Calculated properties

FePSe in P21/c, #14, holes by r2SCAN + spin-orbit coupling (remark: The undoped crystal's own electrons and holes change the coefficient by 10 μV/K or more up to 10¹⁸ per cm³ at 300 K, up to 10²⁰ at 600 K and up to 10²⁰ at 900 K, and the second set's often at heavier doping and lower temperature too. Those values, of which some even have their sign reversed, hang on the gap, and on giving electrons and holes the same relaxation time. r2SCAN usually makes a gap too narrow. HSE06 gives these bands a gap of 0.94 eV) → highest power factor over relaxation time (with a coefficient of at least 100 microvolt per K, 300 K) 5.1 ×10¹⁰ W/(m K² s)
CsSbCl4F2 in P42/m, #84 by r2SCAN+rVV10 → electron density of states mass 0.74 m_e, effective density of conduction states at 300 K 1.6e+19 per cm³, distance to the next conduction band 0.81 eV, hole mass 4.9 m_e, hole density of states mass 10 m_e, effective density of valence states at 300 K 8.4e+20 per cm³
Cs3FCl2 in P-3m1, #164 by DFT-PBEsol → bulk modulus 17 GPa
Rh3Ir7(010) slab in C2/m, #12, d_slab = 7.6 Å by DFT (LDA) (remark: doubtful: it includes the strain energy of another functional's geometry) → surface energy 3.82 J/m²
2H-SnS2 in P-3m1, #164, -2% axial strain in the [1-100] direction by r2SCAN+D3(BJ) → lowest optical phonon at the zone centre (negative if imaginary) 205.4 cm⁻¹, mean lattice thermal conductivity at 300 K 12.51 W/(m K), lattice thermal conductivity across the c axis at 300 K 17.52 W/(m K), lattice thermal conductivity along the c axis at 300 K 2.488 W/(m K), mean lattice thermal conductivity at 300 K with a single isotope of each element 12.81 W/(m K) [experimental value: SnS2 (P-3m1): thermal conductivity 3.45 W/(m K) (nanostructure, 16 nm, in the basal plane, 295 K, microfabricated thermoelectric measurement platform)]
CrB4 (001)/B6O (0001) by r2SCAN+rVV10 (remark: this method failed a lab check: work of separation) → work of separation 4.73 J/m²
Bi5Sr8I in I-4, #82 by r2SCAN+rVV10 → gap slope with pressure 89.2 meV/GPa, computed gap slope with log volume -2.75 eV, computed least direct gap slope with log volume -2.75 eV, hydrostatic bulk modulus 30.9 GPa
AuAg2Mn in I4/mmm, #139 by DFT-r2SCAN → elastic constant (C11) 139 GPa, elastic constant (C12) 114 GPa, elastic constant (C13) 93.6 GPa, elastic constant (C33) 142 GPa, elastic constant (C44) 48.7 GPa, elastic constant (C66) 69.3 GPa
C14H9BrN4O in C2/m, #12 by r2SCAN+rVV10 → field gradient Vzz (O) -17.9 ×10²¹ V/m², field gradient's asymmetry (O) 0.23, quadrupole coupling size (O) 11.1 MHz, highest NQR line (O) 3.29 MHz, field gradient Vzz (Br) 77.3 ×10²¹ V/m², field gradient's asymmetry (Br) 0.10
AlGaTi4 in P4/mmm, #123 by DFT-r2SCAN → width of hyperbolic range 0.02 eV, mean interband ε2 from 800 to 2500 nm 31
Eu2BN2Cl in R-3m, #166 by DFT-r2SCAN → nearest neighbours (B–N) 1.34 Å, nearest neighbours (Eu–N) 2.46 Å, nearest neighbours (Eu–Cl) 3.10 Å
AlCuSe2 in R3m, #160 by DFT-r2SCAN → shear modulus 26.6 GPa, Young's modulus 69.9 GPa, Poisson ratio 0.31, density 4.72 g/cm³, hydrostatic bulk modulus 62.1 GPa, universal anisotropy index 0.89 [experimental value: AlCuSe2 (chalcopyrite, I-42d): density 4.7 g/cm³, bulk modulus 84 GPa]